Simulation summary

compound	space group	case	theory	remark	result	experiment
Ba2InRh2	C2/c	-	DFT-r2SCAN	-	elastic modulus c46 2.2 GPa	-
Cs2Pt3S4	Fmmm	-	r2SCAN+rVV10	-	average Cs vibrational frequency ωav 59 1/cm; average Pt vibrational frequency ωav 115 1/cm; average S vibrational frequency ωav 276 1/cm	-
Pm-3m HoMg(110)/Ia-3 yttrium oxide (110) interface	-	-	r2SCAN+rVV10	this method failed a lab check: work of separation	work of separation per unit area 1.95 J/m²	-
BaCo2Si2O7	C2/c	at 300 K	r2SCAN+U	-	third-order anharmonic force in classically sampled thermal configurations as a percent of the harmonic force 15; four-phonon percentage of the total scattering rate of heat-carrying phonons 16; percentage of lattice thermal conductivity from wave-like tunnelling 26	-
Br2Ca2O2Zn	C2/m	-	DFT-PBEsol	-	total (electronic + ionic) dielectric constant 14.6	-
BiF6La	Amm2	n-type conduction	HSE06 with spin–orbit coupling	-	S (900 K, doping 1e+18 cm⁻³) -731 μV K⁻¹; S (900 K, doping 1e+19 cm⁻³) -533 μV K⁻¹; S (900 K, doping 1e+20 cm⁻³) -336 μV K⁻¹; S (900 K, doping 1e+21 cm⁻³) -155 μV K⁻¹	-
MgGaTeI2	R3m	-	r2SCAN+rVV10	-	ρ 4.83 g/cm^3; decomposition energy (negative if stable) 4 meV per atom; cohesive energy per atom 2.95 eV per atom	-
Cs2Mg2Po3	C2/m	-	r2SCAN+rVV10	-	electron effective mass me* along the a direction 0.19 m₀; me*[010] 0.19 m₀; electron effective mass perpendicular to the ab plane 0.23 m₀	-
BiRhTe	P213	-	r2SCAN shifted to the HSE06 gap	-	optical absorption coefficient for vertical transitions at a wavelength of 589 nm 79 per μm; limiting efficiency of a 0.5-micrometre-thick solar cell based on the direct absorption spectrum 7.7 %	-
LaRu4P12	Im-3	on the r2SCAN structure	RPA	-	bulk modulus 177 GPa	bulk modulus 172 GPa (powder, high-pressure synchrotron XRD)
BaO6OsPb	P312	-	DFT-r2SCAN	-	effective mass of holes in the a–b plane 1.1 m₀; hole effective mass along c 15 m₀	-
O2Rb2S2U	C2/m	-	r2SCAN shifted to the HSE06 gap with spin–orbit coupling	-	theoretical E_onset − Eg 0.13 eV; threshold energy for direct absorption of 10 per micrometer 2.74 eV; optical absorption coefficient for vertical transitions at a wavelength of 589 nm 0.00 per μm; limiting efficiency of a 0.5-micrometre-thick solar cell based on the direct absorption spectrum 12.2 %	-